Computed values

We ran r²SCAN+U on Ga1 Mo1 O3 in C2/c and found that its rate of change of the band gap with pressure is 16.7 meV/GPa, its calculated bandgap volume deformation potential α_V is -2.44 eV, its calculated rate of change of the minimum vertical gap with the natural logarithm of volume is -2.74 eV, its d(log moment)/d(log volume) is 0.27 and its B is 146 GPa.

We ran r²SCAN+U on Al1 In1 O8 W2 in P-3m1 and found that its rate of change of the band gap with pressure is -271 meV/GPa, its calculated bandgap volume deformation potential α_V is 9.08 eV, its calculated rate of change of the minimum vertical gap with the natural logarithm of volume is 8.77 eV and its B is 33.5 GPa.

We ran r²SCAN+U on Ca5 Cr3 O13 in P1 and found that its rate of change of the band gap with pressure is -8.0 meV/GPa, its calculated bandgap volume deformation potential α_V is 0.55 eV, its calculated rate of change of the minimum vertical gap with the natural logarithm of volume is 0.14 eV, its d(log moment)/d(log volume) is 0.03 and its B is 68.7 GPa.

When H5 N1 O6 P1 V1 in Pca2_1 is calculated with r²SCAN+rVV10, the rate of change of the band gap with pressure is -19.0 meV/GPa, the calculated bandgap volume deformation potential α_V is 0.67 eV, the calculated rate of change of the minimum vertical gap with the natural logarithm of volume is 0.67 eV and the B is 35.1 GPa.

We ran r²SCAN+rVV10 on N1 Sb1 Se1 in P2_1/c and found that its rate of change of the band gap with pressure is -246 meV/GPa, its calculated bandgap volume deformation potential α_V is 1.45 eV, its calculated rate of change of the minimum vertical gap with the natural logarithm of volume is 2.32 eV and its B is 5.9 GPa.

When As1 Ca1 Mg2 N1 in P4/mmm is calculated with r2SCAN, the rate of change of the band gap with pressure is 43.6 meV/GPa, the calculated bandgap volume deformation potential α_V is -3.58 eV, the calculated rate of change of the minimum vertical gap with the natural logarithm of volume is -3.58 eV and the B is 82.2 GPa.

We ran r2SCAN on TeO3 in Pnna and found that its rate of change of the band gap with pressure is 68.1 meV/GPa, its calculated bandgap volume deformation potential α_V is -5.23 eV, its calculated rate of change of the minimum vertical gap with the natural logarithm of volume is -5.23 eV and its B is 76.9 GPa.

When P3N3Cl3F3 in Cmc21 is calculated with r²SCAN+rVV10, the rate of change of the band gap with pressure is 82.7 meV/GPa, the calculated bandgap volume deformation potential α_V is -0.94 eV, the calculated rate of change of the minimum vertical gap with the natural logarithm of volume is -1.23 eV and the B is 11.4 GPa.

We ran r²SCAN+rVV10 on cubic antiperovskite K3OI and found that its rate of change of the band gap with pressure is 110 meV/GPa, its calculated bandgap volume deformation potential α_V is -2.60 eV, its calculated rate of change of the minimum vertical gap with the natural logarithm of volume is -2.60 eV and its B is 23.6 GPa.

When B2 Na2 Se7 in C2/c is calculated with r2SCAN, the rate of change of the band gap with pressure is -3.4 meV/GPa, the calculated bandgap volume deformation potential α_V is 0.07 eV, the calculated rate of change of the minimum vertical gap with the natural logarithm of volume is 0.81 eV and the B is 20.0 GPa.

When C5H7N5O6 in P-1 is calculated with r²SCAN+rVV10, the rate of change of the band gap with pressure is -92.0 meV/GPa, the calculated bandgap volume deformation potential α_V is 2.00 eV, the calculated rate of change of the minimum vertical gap with the natural logarithm of volume is 2.00 eV and the B is 21.7 GPa.

When Ba(AsF6)F in P-1 is calculated with r2SCAN, the rate of change of the band gap with pressure is -73.6 meV/GPa, the calculated bandgap volume deformation potential α_V is 2.20 eV, the calculated rate of change of the minimum vertical gap with the natural logarithm of volume is 2.20 eV and the B is 29.9 GPa.

We ran r2SCAN on half-Heusler NbCoSn and found that its rate of change of the band gap with pressure is 5.1 meV/GPa, its calculated bandgap volume deformation potential α_V is -0.86 eV, its calculated rate of change of the minimum vertical gap with the natural logarithm of volume is -0.74 eV and its B is 169 GPa.

When Cs3Mo2O7Br in P63/mmc is calculated with r2SCAN, the rate of change of the band gap with pressure is 12.3 meV/GPa, the calculated bandgap volume deformation potential α_V is -0.28 eV, the calculated rate of change of the minimum vertical gap with the natural logarithm of volume is -0.23 eV and the B is 22.3 GPa.

We ran r²SCAN+rVV10 on As1 F1 O1 in P2_1 and found that its rate of change of the band gap with pressure is -24.3 meV/GPa, its calculated bandgap volume deformation potential α_V is 0.27 eV, its calculated rate of change of the minimum vertical gap with the natural logarithm of volume is 1.48 eV and its B is 11.0 GPa.

When Mg3Mn3O4(BO3)2 in P1 is calculated with r²SCAN+U, the rate of change of the band gap with pressure is -4.4 meV/GPa, the calculated bandgap volume deformation potential α_V is 0.70 eV, the calculated rate of change of the minimum vertical gap with the natural logarithm of volume is 0.65 eV, the d(log moment)/d(log volume) is 0.20 and the B is 158 GPa.

We ran r2SCAN on CsNa2BO3 in Pmmn and found that its rate of change of the band gap with pressure is 135 meV/GPa, its calculated bandgap volume deformation potential α_V is -7.26 eV, its calculated rate of change of the minimum vertical gap with the natural logarithm of volume is -6.84 eV and its B is 53.6 GPa.

We ran r²SCAN+rVV10 on C13H12Br2N4OPb in P-1 and found that its rate of change of the band gap with pressure is -90.3 meV/GPa, its calculated bandgap volume deformation potential α_V is 1.33 eV, its calculated rate of change of the minimum vertical gap with the natural logarithm of volume is 0.83 eV and its B is 14.8 GPa.

When lithium hexahydridoplatinate(IV) in Fm-3m is calculated with r2SCAN, the rate of change of the band gap with pressure is -84.1 meV/GPa, the calculated bandgap volume deformation potential α_V is 2.79 eV, the calculated rate of change of the minimum vertical gap with the natural logarithm of volume is -0.02 eV and the B is 33.2 GPa.

When iron(III) selenate in P2_1/c is calculated with r²SCAN+U, the rate of change of the band gap with pressure is 11.8 meV/GPa, the calculated bandgap volume deformation potential α_V is -0.58 eV, the d(log moment)/d(log volume) is -0.02 and the B is 49.2 GPa.

We ran r²SCAN+U on quadruple perovskite LaCu3Fe4O12 and found that its rate of change of the band gap with pressure is -4.1 meV/GPa, its calculated bandgap volume deformation potential α_V is 0.85 eV, its calculated rate of change of the minimum vertical gap with the natural logarithm of volume is 1.03 eV, its d(log moment)/d(log volume) is 0.12 and its B is 206 GPa. Experimentally, it has a bulk modulus of 133 GPa (volume against hydrostatic pressure).

We ran r²SCAN+rVV10 on In1 La5 Te8 in I-4 and found that its rate of change of the band gap with pressure is -65.9 meV/GPa, its calculated bandgap volume deformation potential α_V is 3.30 eV, its calculated rate of change of the minimum vertical gap with the natural logarithm of volume is 2.30 eV and its B is 50.1 GPa.

When ZnMnP2O7 in P-1 is calculated with r²SCAN+U, the rate of change of the band gap with pressure is 26.4 meV/GPa, the calculated bandgap volume deformation potential α_V is -3.35 eV, the calculated rate of change of the minimum vertical gap with the natural logarithm of volume is -3.31 eV, the d(log moment)/d(log volume) is 0.01 and the B is 127 GPa.

When C5H8N2 in P2_1/c is calculated with r²SCAN+rVV10, the rate of change of the band gap with pressure is -93.6 meV/GPa, the calculated bandgap volume deformation potential α_V is 1.05 eV, the calculated rate of change of the minimum vertical gap with the natural logarithm of volume is 0.65 eV and the B is 11.2 GPa.

When As1 Ba1 Cu1 Se3 in P2_1/m is calculated with r²SCAN+rVV10, the rate of change of the band gap with pressure is 60.3 meV/GPa, the calculated bandgap volume deformation potential α_V is -2.83 eV, the calculated rate of change of the minimum vertical gap with the natural logarithm of volume is -3.28 eV and the B is 46.9 GPa.

When Ca2 Fe2 N3 in C2/m is calculated with r2SCAN, the rate of change of the band gap with pressure is -11.9 meV/GPa, the calculated bandgap volume deformation potential α_V is 1.35 eV, the calculated rate of change of the minimum vertical gap with the natural logarithm of volume is 0.36 eV, the d(log moment)/d(log volume) is 0.63 and the B is 113 GPa.

We ran r²SCAN+rVV10 on GaHCl2 in C2/c and found that its rate of change of the band gap with pressure is -219 meV/GPa, its calculated bandgap volume deformation potential α_V is 1.95 eV, its calculated rate of change of the minimum vertical gap with the natural logarithm of volume is 1.64 eV and its B is 8.9 GPa.

When strontium fluoroberyllate in P2_1/c is calculated with r2SCAN, the rate of change of the band gap with pressure is 83.8 meV/GPa, the calculated bandgap volume deformation potential α_V is -4.69 eV, the calculated rate of change of the minimum vertical gap with the natural logarithm of volume is -4.69 eV and the B is 56.0 GPa.

We ran r²SCAN+rVV10 on C2H6BiN9OS in P-1 and found that its rate of change of the band gap with pressure is -16.9 meV/GPa, its calculated bandgap volume deformation potential α_V is 0.40 eV, its calculated rate of change of the minimum vertical gap with the natural logarithm of volume is -0.36 eV and its B is 23.6 GPa.

We ran r²SCAN+U on B4 Ni1 O10 Y2 in P2_1/c and found that its rate of change of the band gap with pressure is 10.3 meV/GPa, its calculated bandgap volume deformation potential α_V is -2.13 eV, its calculated rate of change of the minimum vertical gap with the natural logarithm of volume is -2.12 eV, its d(log moment)/d(log volume) is -0.02 and its B is 208 GPa.

We ran r2SCAN on cadmium orthoborate in P-1 and found that its rate of change of the band gap with pressure is 29.2 meV/GPa, its calculated bandgap volume deformation potential α_V is -3.08 eV and its B is 105 GPa.

We ran r2SCAN on Mg1 Mo1 O6 Zr1 in P4_2nm and found that its rate of change of the band gap with pressure is 16.0 meV/GPa, its calculated bandgap volume deformation potential α_V is -2.79 eV, its calculated rate of change of the minimum vertical gap with the natural logarithm of volume is -2.79 eV and its B is 175 GPa.